Computed values

Co2VGa (Fm-3m) was studied in BLYP, where its enthalpy of formation equals -0.22 eV atom⁻¹. When it is measured, the formation enthalpy is -113 kJ/mol (at 298 K, by direct synthesis calorimetry). Ti₇Al (Fm-3m) was studied in r2SCAN, where its net magnetization equals 0.04 μ_B/atom. Lu3Si7 (Cmmm) was studied in HSE06, where its calculated band-gap energy equals 0.00 eV. Within r2SCAN+rVV10, ordered Rb₁.₅Na₀.₅AgBi (Pm) is found to have an electron effective mass m_n* (density of states) of 0.21 m_e, an effective density of states at the conduction band edge at room temperature of 2.3e+18 cm⁻³, an energy separation to the next conduction band of 0.32 eV, an effective hole mass of 2.5 m_e, a density-of-states mass m_d* for holes of 4.3 m_e and a N_V (300 K) of 2.3e+20 cm⁻³. Sn (100)/TiN (110) was studied in r2SCAN+rVV10, where its separation work equals 1.99 J/m², its work of adhesion (lesser of the work of separation and twice the metal surface energy) equals 1.19 J/m², its Young contact angle θ_Y equals 0 degrees and its interfacial separation equals 2.29 Å. tetragonal Ba₂OTe (001) covered by orthorhombic ScAlO₃ (100) was studied in r2SCAN+rVV10, where its ideal work of separation (W_sep) equals 0.58 J/m², its minimum interfacial distance equals 2.86 Å and its interface dipole equals 0.45 eV. Within r2SCAN, ScNi₅P₂ (Immm) is found to have a ratio of absorption cross-section to particle volume for a small sphere suspended in water at wavelengths of 400 to 700 nm of 19 μm²/μm³ and a ratio of absorption cross-section to particle volume for a small sphere suspended in water at wavelengths of 700 to 1350 nm of 5.5 μm²/μm³. Within HSE06, an AgPd(SO₄)₂(100) slab (C2/m) (top layer O, then O and S, from the bulk band edges) is found to have an E_vac − E_VBM of 8.73 eV. Within r2SCAN, AgInCr₂O₈·2H₂O (P-1) is found to have an energy above the convex hull of 0.0 meV/atom, an atomisation energy per atom of 4.21 eV atom⁻¹ and a mass density of 4.03 g/cc. MnFeNb₄O₁₂ (P2₁) was studied in r2SCAN+U, where its calculated band-gap energy equals 2.10 eV. Nb₂Ni₉Zn (P4/mmm) was studied in r2SCAN, where its enthalpy of formation equals -0.23 eV atom⁻¹. Within r2SCAN+rVV10, Bi2NbO5 (P-1) is found to have a net magnetization of 0.00 μ_B/atom.